| formula | space group | system | theory | remark | result | experiment |
|---|---|---|---|---|---|---|
| Pb2CdI6 | P-31m | - | r2SCAN+rVV10 | - | DOS effective mass m$_d$* of the conduction band 1.1 m_e; 300 K effective density of conduction-band states N$_C$ 2.9e+19 per cm³; splitting between the lowest and second-lowest conduction bands 0.42 eV; valence-band hole effective mass 1.1 m_e; valence-band density-of-states effective mass 1.7 m_e; effective DOS N$_v$ (T = 300 K) 5.7e+19 per cm³ | - |
| cubic Cu$_3$As | Pm-3m | - | r2SCAN | - | interband contribution to ε$_2$ at 0.5 eV 70; interband contribution to ε$_2$ at 0.75 eV 15; interband contribution to ε$_2$ at 1 eV 6.4; interband contribution to ε$_2$ at 1.25 eV 5.8; interband contribution to ε$_2$ at 1.5 eV 8.6; interband contribution to ε$_2$ at 2 eV 9.0 | - |
| orthorhombic SrAgSn$_2$ | Cmcm | - | r2SCAN | - | wavelength of the reflectance dip 670 nm; R$_{min}$ at the reflectivity dip 49 % | - |
| tetragonal RhPt$_4$Cu$_3$ | I4/mmm | - | r2SCAN | - | spectral width of the indefinite-permittivity range 0.00 eV; mean interband ε″ (800–2500 nm) 81 | - |
| monoclinic SrLaC$_4$ | C2/m | - | r2SCAN | - | 450 nm reflectance 8 %; 550 nm reflectance 3 %; 633 nm reflectance 34 %; 650 nm reflectance 44 % | - |
| monoclinic MnS$_2$ | P2$_1$/m | - | r2SCAN+rVV10 | - | E$_{hull}$ 0.0 meV/atom; cohesive energy 4.00 eV atom⁻¹; density ρ 3.57 g/cm3 | MnS2 (hauerite, Pa-3): density 3.46 g/cm³ (specific gravity) |
| Cu4Hg2SiGeS8 | Pm | -1% uniaxial strain along [100] | HSE06 | - | lowest zone-center optical phonon frequency (negative if imaginary) 35.13 1/cm | - |
| orthorhombic Ba$_4$Pt$_3$Ge | Pmm2 | - | r2SCAN | - | Drude plasma frequency 2.20 eV; Fermi velocity v$_F$ (rms) 3.78 ×10⁵ m/s; ρλ 44.1 ×10⁻¹⁶ Ω m²; ω$_p$,min 1.14 eV; maximum Drude plasma frequency 3.12 eV; ρ × λ (best axis) 23.1 ×10⁻¹⁶ Ω m² | - |
| monoclinic BaSr$_4$Au$_2$ | P2$_1$/m | - | r2SCAN | - | electric field gradient (EFG) V$_{zz}$ at barium nuclei 4.82 ×10²¹ V/m²; asymmetry parameter η of the Ba EFG tensor 0.25; abs(C$_Q$) for Ba 27.5 MHz; highest ν$_{NQR}$(Ba) 13.9 MHz | - |
| trigonal Sc$_3$As$_2$S | P-3m1 | - | PET-OMAD-S (machine-learned potential) | - | E$_f$ -1.65 eV atom⁻¹ | - |
| tetragonal MoRh$_6$In | P4/mmm | - | r2SCAN | - | density of states at the Fermi level 0.67 per eV per atom | - |
| orthorhombic CaTiN$_2$ | Pna2$_1$ | - | r2SCAN | - | calculated E$_g$ (nonpolar reference) 1.79 eV | - |
| HoPtSi | Pnma | - | r2SCAN | - | temperature coefficient of resistance (TCR) at 300 K 0.36 % per K; 77 K resistivity 5.8 μΩ cm; 300 K resistivity of a 8 nm line along the most conductive of the three axes 33 μΩ cm; electronic mean free path λ at T = 300 K weighted by contribution to the current 6.2 nm; Drude scattering time τ at 300 K 8.5 fs; electronic thermal conductivity from the Wiedemann–Franz law at 300 K 23 W/m·K | - |
| Ba4Y3LuO10 | Cm | -2% biaxial strain in the (010) plane | DSH+SOC | - | calculated band-gap energy 5.46 eV | - |
| hexagonal Pd$_6$Sb$_2$P | P-62m | - | r2SCAN+SOC | - | calculated band-gap energy 0.00 eV | - |
| orthorhombic HfB | Cmcm | - | r2SCAN | - | density ρ 12.19 g/cm3; decomposition energy (negative if stable) 21 meV/atom; cohesive energy 7.09 eV atom⁻¹; density of states at the Fermi level 0.39 per eV per atom | HfB (phase not stated): density 12.8 g/cm³ |
| monoclinic Hg$_2$(HF$_2$)F$_4$ | C2/m | - | r2SCAN | - | density of states at the Fermi level 0.26 per eV per atom | - |
| cubic LiHfIrSn | F-43m | - | PET-MAD-S 1.6+D3(BJ) (machine-learned potential) | - | longitudinal sound speed in the polycrystalline material 4.210 km s⁻¹; polycrystalline transverse sound velocity 2.199 km s⁻¹; Debye temperature from elastic constants 288.2 K | - |
| orthorhombic MoNiPt | Imm2 | - | r2SCAN | - | Drude plasma frequency 5.30 eV; Fermi velocity v$_F$ (rms) 4.76 ×10⁵ m/s; ρλ 9.04 ×10⁻¹⁶ Ω m²; ω$_p$,min 3.82 eV; maximum Drude plasma frequency 6.82 eV; ρ × λ (best axis) 5.82 ×10⁻¹⁶ Ω m² | - |
| BaSr2As2 | P-3m1 | interstitial Sr | DD-RSH-CAM | further charges may be stable | transition level ε(2+/+) measured from the VBM 2.14 eV; transition level ε(2+/+) measured down from the CBM 0.18 eV; transition level ε(+/0) measured from the VBM 2.28 eV; transition level ε(+/0) measured down from the CBM 0.04 eV | - |
| (010) α-CaZn$_2$(PO$_4$)$_2$ surface | - | top layer O, then Zn, from the bulk band edges | r2SCAN | - | surface ionization potential (IP) 7.49 eV | - |
| monoclinic (B$_3$P$_4$H$_{16}$)(BF$_4$) | P2$_1$/m | - | r2SCAN+rVV10 | - | total magnetic moment per atom 0.00 μ_B/atom | - |
| TaIrSe4 | Pmn21 | - | r2SCAN+rVV10 | - | exfoliation energy per unit area 21.9 meV Å⁻²; energy per atom required to isolate a layer from the bulk 77 meV/atom; monolayer ionization potential 5.32 eV; monolayer EA 4.91 eV | - |
| tetragonal Al$_2$Se$_2$S | I4$_1$md | - | r2SCAN+rVV10 | without LO-TO splitting | highest-frequency Γ mode without LO–TO splitting 506 1/cm | - |
| La6Ir4Ag | Cmcm | - | r2SCAN | - | 5d orbital population per La atom (occupied states) 2.1; normalized first moment of the occupied La 5d projected density of states about E$_F$ -2.40 eV; 4f orbital population per La atom (occupied states) 0.2; normalized first moment of the occupied La 4f projected density of states about E$_F$ -2.05 eV; 5d orbital population per Ir atom (occupied states) 8.1; normalized first moment of the occupied Ir 5d projected density of states about E$_F$ -2.37 eV | - |
| orthorhombic Ba$_3$SiO | Imma | - | r2SCAN + SOC | The undoped crystal's own electrons and holes change the coefficient by 10 μV/K or more up to 10¹⁸ per cm³ at 300 K, up to 10¹⁹ at 600 K and up to 10²⁰ at 900 K, and the second set's often at heavier doping and lower temperature too. Those values hang on the gap, and on giving electrons and holes the same relaxation time. r2SCAN usually makes a gap too narrow. HSE06 gives these bands a gap of 0.34 eV | undoped a-axis Seebeck coefficient at 300 K -11 μV K⁻¹; undoped a-axis Seebeck coefficient at 600 K -41 μV K⁻¹; undoped a-axis Seebeck coefficient at 900 K -52 μV K⁻¹; intrinsic b-axis thermopower at 300 K -308 μV K⁻¹; intrinsic b-axis thermopower at 600 K -93 μV K⁻¹; intrinsic b-axis thermopower at 900 K -22 μV K⁻¹ | - |
| monoclinic CsVP$_2$O$_7$ | P2$_1$/c | - | r2SCAN+U | - | T$_C$ 7.1 K; T$_{MFA}$ 10 K; Θ$_{CW}$ 10 K; spin-wave bandwidth 5.3 meV; spin-wave stiffness 12 meV Å²; exchange stiffness parameter 0.06 pJ/m | - |
| (221) orthorhombic Ti$_2$VGa surface | Cmcm | - | PBEsol | - | surface formation energy 2.14 J/m^2 | - |
| EuCd2P2 | P-3m1 | - | vdW-DF2 | - | E$_f$ -0.59 eV atom⁻¹ | - |
| tetragonal ordered Ba$_3$In$_{0.5}$Al$_{0.5}$ | I4/mmm | - | r2SCAN | - | volume 52.2 Å³ per atom | - |
| monoclinic C$_6$H$_{12}$N$_2$O$_8$ | P2$_1$/c | - | r2SCAN+rVV10 | - | volume 9.0 Å³ per atom | volume 9.44 Å³/atom (300 K, diffraction) |
| Y2PdPt | P21/m | - | r2SCAN | - | mean Bader effective charge Q$_B$ of Y 1.70 e; mean Bader effective charge Q$_B$ of Pd -1.46 e; mean Bader effective charge Q$_B$ of Pt -1.94 e | - |